First-principles data

PET-OMat-S+D3(BJ) (machine-learned potential) predicts that trigonal Al5BN6 (P31m, No. 157) (+2% strain applied along the [0001] axis) has a lattice thermal conductivity (κxx + κyy + κzz)/3 at 300 K of 111.6 W/mK, a κL (⊥ c, 300 K) of 109.0 W/mK, a c-axis phonon thermal conductivity κph at T = 300 K of 116.7 W/mK and a Tr(κL)/3 at 300 K with zero isotopic mass variance of 112.2 W/mK.

r2SCAN predicts that Sc2RuPt3Si4 (P-4m2) has a 11 component of the elastic stiffness tensor in Voigt notation of 255 GPa, a 12 component of the elastic stiffness tensor in Voigt notation of 132 GPa, a 13 component of the elastic stiffness tensor in Voigt notation of 151 GPa, a 33 component of the elastic stiffness tensor in Voigt notation of 259 GPa, a 44 component of the elastic stiffness tensor in Voigt notation of 55.9 GPa and a 66 component of the elastic stiffness tensor in Voigt notation of 89.2 GPa.

PBE0 predicts that the F-vacancy pair (F(O)–v(Zr)) in HZO (HfZrO4) (Pc, No. 7) (ordered alloy) (remark: F_O–v_Zr can rearrange into a lower defect; v_Zr can rearrange into a lower defect) has a binding energy Eb ((F(O)–v(Zr))′ from F(O)^{•} + v(Zr)′′, energy released on pairing) of 1.12 eV and a binding energy Eb ((F(O)–v(Zr))′′′ from F(O)^{•} + v(Zr)′′′′, energy released on pairing) of 1.59 eV.

SCAN predicts that Ca3CoO6 (Fm-3m) has a calculated Eg of 0.0 eV.

HSE06 predicts that Bi2O2S (Pnnm) has a calculated min. direct gap of 2.04 eV.

In the lab, Sr2CuInO3S (P4/nmm) shows a band gap of 2.29 eV (powder, diffuse reflectance). HSE06 gives tetragonal Sr2CuInO3S (P4/nmm, No. 129) a calculated min. direct gap of 2.01 eV and a calculated band gap including spin-orbit coupling of 1.99 eV.

r2SCAN+rVV10 gives orthorhombic Ca11AlSb9 (Iba2, No. 45) a number of 3p electrons per aluminum atom in filled states of 2.2, a number of 5s electrons per antimony atom in filled states of 1.7, a barycentre of the filled part of the Sb 5s band referenced to the valence band edge Ev of -8.72 eV, a number of 5p electrons per antimony atom in filled states of 4.7 and a barycentre of the filled part of the Sb 5p band referenced to the valence band edge Ev of -1.81 eV.

HSE06 predicts that the Ca-Ti pair (Ca(Hf)–Ti(Hf)) in monoclinic hafnium oxide (remark: the host may rearrange around Ca_Hf–Ti_Hf(0)) has a metastable E(0/-) - E_VBM of 1.50 eV and a metastable E_CBM - E(0/-) of 4.19 eV.

HSE06 gives trigonal BaNpVO6 (P312, No. 149) a calculated Eg of 2.4 eV.

r2SCAN gives Sr2Pd4AuGe3 (P-4m2) a reflectance at 450 nm of 46 %, a reflectance at 550 nm of 56 %, a reflectance at 633 nm of 64 % and a reflectance at 650 nm of 66 %.

r2SCAN gives orthorhombic BaZn(TeO3)Cl2 (Pnma, No. 62) a me*[001] of 2.6 m₀, an electron effective mass me* along the b direction of 3.4 m₀ and an electron effective mass along a of 5.1 m₀.

r2SCAN gives ZnMoN2 (P63/mmc) a net magnetization of 0.0 μB/atom.

HSE06 predicts that monoclinic Cu2ZnIn2Se2S3 (Cm, No. 8) has a hole conductivity effective mass (directional harmonic mean) of 0.386 m₀ and an energy relative to the composition-weighted average of Cu2ZnIn2S5 and Cu2ZnIn2Se5 in their Cm forms of 4.376 meV atom⁻¹.

rVV10 predicts that hexagonal nickel dioxide (NiO2) (P6_3mc, No. 186) (ε_biax = -0.75% in the (0001) plane) (remark: doubtful: it relaxed to a cell whose proportions differ from the given one's by over 8%) has a min. optical phonon freq. at Γ (imag. as negative) of 35.73 1/cm.

r2SCAN with spin–orbit coupling gives trigonal LaIn(PO4)2 (P-3, No. 147) a valence-band spin splitting of 0.00 meV, a valence-band linear Rashba/Dresselhaus spin-splitting coefficient of 0.00 eV Å, a SOC-induced conduction-band spin splitting of 0.00 meV and a conduction-band spin-splitting coefficient α of 0.00 eV Å.

r2SCAN+U predicts that monoclinic CsVHP3O10 (C2/c, No. 15) has a 46 component of the elastic stiffness tensor in Voigt notation of 3.2 GPa.

PBEsol+SOC gives rhombohedral KIn2TiCl6 (R3, No. 146) a net magnetization of 0.1 μB/atom.

r2SCAN predicts that quaternary Heusler MnCoNiSn (F-43m) has a plasma energy ħω_p of 5.82 eV, a root-mean-square Fermi velocity of 8.90 ×10⁵ m/s, an electrical resistivity times electron MFP of 15.0 ×10⁻¹⁶ Ω m² and a degree of transport spin polarisation of 99 %.

r2SCAN predicts that Y3CoSn3 (C2/m) has a number of 4d electrons per yttrium atom in filled states of 2.1, an occupied Y 4d band center relative to the Fermi level of -1.91 eV, a number of 3d electrons per cobalt atom in filled states of 7.8, an occupied Co 3d band center relative to the Fermi level of -2.02 eV, a number of 5s electrons per tin atom in filled states of 1.4 and an occupied Sn 5s band center relative to the Fermi level of -7.71 eV.

r2SCAN+rVV10 gives a self-trapped hole in HgZnSe2 (Pna21) (remark: no self-trapped carrier was found) a self-trapping energy of 0.00 eV.

PET-OMAD-S (machine-learned potential) predicts that cubic SrCa3Pt (Pm-3m, No. 221) has a min. optical phonon freq. at Γ (imag. as negative) of 41.48 1/cm.

r2SCAN predicts that ZnTe(110) covered by NbAl3 has a specific interfacial energy of 1.41 J/m².

r2SCAN+rVV10 gives monoclinic Mn5O8 (C2/m, No. 12) a net magnetization of 0.0 μB/atom.

When ZrPtGe (Pnma) is measured, the volume is 16.91 Å³/atom (295 K, diffraction). r2SCAN gives cubic ZrPtGe (F-43m, No. 216) an atomic volume of 20 Å^3/atom.

r2SCAN predicts that orthorhombic ZrAg3In (Cmcm, No. 63) has an imaginary part of the interband dielectric function at 0.5 eV of 42, an imaginary part of the interband dielectric function at 0.75 eV of 33, an imaginary part of the interband dielectric function at 1 eV of 30, an imaginary part of the interband dielectric function at 1.25 eV of 25, an imaginary part of the interband dielectric function at 1.5 eV of 21 and an imaginary part of the interband dielectric function at 2 eV of 19.

DD-RSH-CAM predicts that Cd on C's site in 4H-SiC (P63mc) (site 2b at 1/3 2/3 0.44) (remark: further charges may be stable) has a ZPL energy for electron capture by the +2 charge state of 1.74 eV, a reorganization energy for electron capture by the q = +2 defect of 0.24 eV, a mean phonon energy of the q → q − 1 electron-capture transition with q = +2 of 76 meV, a lower bound on the HR factor for electron capture at charge +2 of 3.1, a classical energy barrier to non-radiative electron capture by the defect in charge state +2 of 2.38 eV and an emission peak energy for radiative electron capture in charge state +2 of 1.50 eV.

r2SCAN predicts that orthorhombic Ni2RuRh3 (Fddd, No. 70) has a number of 3d electrons per nickel atom in filled states of 8.7, an occupied Ni 3d band center relative to the Fermi level of -2.07 eV, a number of 4d electrons per ruthenium atom in filled states of 7.2, an occupied Ru 4d band center relative to the Fermi level of -3.16 eV, a number of 4d electrons per rhodium atom in filled states of 8.2 and an occupied Rh 4d band center relative to the Fermi level of -3.26 eV.

HSE12s gives orthorhombic Mn2B3 (Cmcm, No. 63) (spin-unpolarized) (remark: doubtful: it includes the strain energy of another functional's geometry) a ΔE vs. FM start of 1963 meV per Mn atom.

r2SCAN gives Ti-site Ta (Ta(Ti)) in a-SrTiO3 (averaged across sites, EF - E_VBM = 0 eV, reservoirs: bcc Ta metal and ω-Ti metal) (remark: the same calculation in HSE06 failed its lab check; a learned potential made the glass) a formation energy E^f[X^q] at q = +1 of -1.61 eV, a formation energy E^f[X^q] at q = 0 of 1.62 eV and a formation energy E^f[X^q] at q = -1 of 5.05 eV.

r2SCAN+U gives Na2Co2F7 (C2/m) a hole eff. mass (b direction) of 34 m₀.

r2SCAN+rVV10 predicts that tetragonal Ga4GeSb2Te (I-42m, No. 121) (remark: without LO-TO splitting) has a highest-frequency Γ mode without LO–TO splitting of 275 1/cm.

r2SCAN predicts that the (10-10) trigonal Co2Ga2Ge surface (P-3m1, No. 164) (CoGa-terminated, with CoGa beneath) has an electron work function of 4.5 eV.